DFT results

Experimentally, Ba (Im-3m) has a density of 3594 kg/m³ (293 K).
Q: What does r2SCAN give for Ba (space group Im-3m) (non-spin-polarized)?
A: The density is 3.51 g/cc.

When ZrSi (Cmcm) is measured, the volume is 17.49 Å³/atom (diffraction).
Task: estimate the AM05 result for β-ZrSi.
Answer: mean atomic volume 17.2 Å³ per atom

Q: What does r2SCAN give for Au4PtMg (space group C2/c)?
A: The mean atomic volume is 16.9 Å³ per atom.

Task: estimate the r2SCAN result for SnZnBa(10-12) (space group P6_3/mmc) (top layer ZnSn, then 2 Ba).
Answer: surface energy σ 0.67 J m-2

Q: What does r2SCAN + SOC give for electron carriers in BiLaSr2O6 (space group P2_1/c)?
A: The Seebeck coefficient at 900 K and a carrier concentration of 1e+18 cm⁻³ is -655 uV/K, the Seebeck coefficient at 900 K and a carrier concentration of 1e+19 cm⁻³ is -458 uV/K, the Seebeck coefficient at 900 K and a carrier concentration of 1e+20 cm⁻³ is -271 uV/K and the Seebeck coefficient at 900 K and a carrier concentration of 1e+21 cm⁻³ is -118 uV/K.

Task: estimate the r2SCAN+rVV10 result for PdSr2Ba (space group Cmcm).
Answer: average Bader volume of Ba 41.5 Å³, average Bader volume of Sr 36.2 Å³ and average Bader volume of Pd 49.3 Å³

Task: estimate the r2SCAN result for BaZn3N3H6ClF4 (space group P1).
Answer: density 3.23 g/cc, energy relative to the most stable decomposition products 88 meV/atom and E_coh per atom 3.61 eV atom⁻¹

Task: estimate the r2SCAN result for TaAgF6 (space group P4_2/mcm).
Answer: density 5.69 g/cc, energy relative to the most stable decomposition products -41 meV/atom and E_coh per atom 4.98 eV atom⁻¹

Q: What does PET-OMat-S (machine-learned potential) give for Al2Co3W (space group P4/mmm) ((001) biaxial strain, ε = -0.75%)?
A: The lowest q = 0 optical phonon frequency ν_opt (minus sign if imaginary) is 123.3 cm^-1.

Q: What does r2SCAN+rVV10 give for C8H20N2O4 (space group P-1)?
A: The elastic tensor component C24 is 3.2 GPa, the elastic tensor component C25 is -2.1 GPa, the elastic tensor component C26 is -2.4 GPa, the elastic tensor component C34 is 0.1 GPa, the elastic tensor component C35 is 0.1 GPa and the elastic tensor component C36 is -0.1 GPa.

Q: What does HSE06 + SOC give for the junction between Si0.125Ge0.875 and Si0.9375Sn0.0625, strained to Si0.375Ge0.625 (001)?
A: The barrier height for electrons going from Si0.125Ge0.875 to Si0.9375Sn0.0625 is -0.580 eV, the barrier height for holes going from Si0.125Ge0.875 to Si0.9375Sn0.0625 is 0.530 eV, the calculated bandgap of Si0.125Ge0.875 is 0.834 eV and the calculated bandgap of Si0.9375Sn0.0625 is 0.784 eV.

Q: What does r2SCAN give for Sr6Mg2N (space group Fm-3m)?
A: The strontium 4d density of states at the Fermi energy per eV per strontium atom is 0.81 and the nitrogen 2p density of states at the Fermi energy per eV per nitrogen atom is 0.042.

Q: What does r2SCAN give for Pt2Ir2Ni3 (space group R-3m) (remark: the magnetic order is undecided)?
A: The largest local moment is 0.91 μ_B, the saturation magnetization is 0.00 T, the magnitude of the spin polarization at the Fermi level is 0.00 % and the min(E_non-FM) − EFM is -24 meV per magnetic atom.

Q: What does HSE06+D3 give for H-LaBO3?
A: The magnetization M is 0.00 μB/atom.

Q: What does r2SCAN+rVV10 give for Ge4Te2SeS (space group Fmm2)?
A: The αs (opaque sample) is 38 %, the VLT (10 nm film) is 11 %, the spectral width of the hyperbolic regime is 0.00 eV and the mean imaginary part of the interband dielectric function from 800 to 2500 nm is 25.

Q: What does r2SCAN give for TiFe2Ge (space group P4/mmm)?
A: The g(EF) is 0.47 per eV per atom.

Task: estimate the HSE06 result for Ni4La2P3 (space group I-4m2).
Answer: E_f -1.07 eV atom⁻¹

Q: What does r2SCAN+rVV10 give for a Mg (0001) coating on WO3 (010) (remark: this method failed its lab check)?
A: The W_sep is 2.01 J m-2, the work of adhesion (lesser of the work of separation and twice the metal surface energy) is 1.33 J m-2 and the wetting angle is 0 degrees.

Experiment gives BaSO4 (Pnma) a volume of 14.46 Å³/atom (diffraction).
Task: estimate the HSE06 result for baryte (BaSO4).
Answer: mean atomic volume 14.7 Å³ per atom

Task: estimate the r2SCAN+rVV10 result for Ba2AgP (space group R3m).
Answer: electric field gradient Vzz at Ag -0.80 ×10²¹ V/m², (Vxx − Vyy)/Vzz at the Ag site 0.00, electric field gradient Vzz at P 1.43 ×10²¹ V/m² and (Vxx − Vyy)/Vzz at the P site 0.00

Q: What does PBEsol+DMFT give for CuAg2NiO4 (space group P2/m) ((001) biaxial strain, ε = -1%)?
A: The largest paramagnetic-state d-shell local moment at long times is 1.757 μ_B and the largest equal-time local magnetic moment of any d shell is 1.821 μ_B.

Q: What does r2SCAN give for RbKFe4S6 (space group Amm2)?
A: The magnetization M is 0.00 μB/atom.

Task: estimate the r2SCAN+rVV10 result for AgNd2KS4 (space group Cmcm).
Answer: minimum CB to CB+1 separation ΔE_min around the CBM 0.00 eV, lightest principal electron mass 0.35 m₀, electron effective mass in the heaviest direction 7.22 m₀, absolute CBM offset between spin channels 0.00 eV, vertical energy gap from the conduction band edge to the next band up 0.07 eV and closest approach in energy of the top valence band to the next lower band around the VBM 0.08 eV

Q: What does r2SCAN+U give for NpInLiCl6 (space group P-31c)?
A: The magnetization M is 0.33 μB/atom.

Task: estimate the CCSD(T) embedded in RPA+ result for Au_i migration in InP (charge state +1).
Answer: migration energy barrier for 3D percolation 0.68 eV

Task: estimate the r2SCAN+rVV10 with HSE06 band edges result for Fm-3m Al(111) on F-43m BAs(110) (remark: this method failed a lab check: a barrier's change between two metals on one substrate).
Answer: n-type barrier height 1.32 eV and p-type barrier height 0.43 eV

Task: estimate the rVV10 result for C6H14P4O4Te2 (space group P-1) (+1.2% biaxial strain in the (001) plane).
Answer: calculated Eg^dir 0.670 eV

Q: What does PBEsol give for a slab model of the (10-11) surface of LaMg2As2 (thickness t ≈ 10 Å (ordered-cell indices), Bi substitution at the outermost As sites)?
A: The mean nearest-neighbour distance is 2.781 Å, the vertical distance between the top and bottom atoms is 10.40 Å and the nearest-neighbour separation between a substitutional atom and the host film is 2.883 Å.

Q: What does r2SCAN give for ZrPbBa2O6 (space group Fm-3m)?
A: The number of electrons in occupied 5p states per Ba atom is 5.9, the occupied Ba 5p band center relative to the valence band maximum is -10.62 eV, the number of electrons in occupied 6s states per Pb atom is 0.9, the occupied Pb 6s band center relative to the valence band maximum is -6.81 eV, the number of electrons in occupied 6p states per Pb atom is 0.9 and the occupied Pb 6p band center relative to the valence band maximum is -3.34 eV.

Q: What does r2SCAN+rVV10 give for Zn2Fr2Se3 (space group C2/m)?
A: The m*_DOS (electrons) is 0.20 m₀, the Nc at room temperature is 2.2e+18 per cm³, the energy separation between the two lowest conduction bands is 0.97 eV, the valence-band hole effective mass is 1.3 m₀, the hole DOS mass mdh is 3.1 m₀ and the hole effective density of states (Nv) at room temperature is 1.4e+20 per cm³.

Q: What does r2SCAN give for TaZnO3 (space group P-1)?
A: The hole mass 10° off the (010) normal is 0.36 m₀, the hole effective mass at 10° from the a axis is 4.2 m₀ and the mh* (⊥ ab plane) is 14 m₀.

Task: estimate the HSE06 result for ZnHg2BaTe4 (space group I-42m).
Answer: calculated band gap Eg 0.00 eV